Computed values

crystal & symmetry & measured & theory & v$_{L}$ [km/s] & transverse sound velocity [km/s] & Debye temperature T$_{D}$ [K] \\
\hline
YAuGe & P63mc & Debye temperature 289 K (calorimetric, T^3 term of the low-temperature specific heat) & PBE+D3 & 4.21 & 2.33 & 282 \\
cubic yttria & #206 & longitudinal speed of sound 6.876 km/s (polycrystal, 99.99% dense, ultrasonic pulse-echo), transverse speed of sound 3.609 km/s (cubic, polycrystal, 298 K, resonance), Debye temperature 465 K (cubic, single crystal) & PBEsol & 6.77 & 3.55 & 482 \\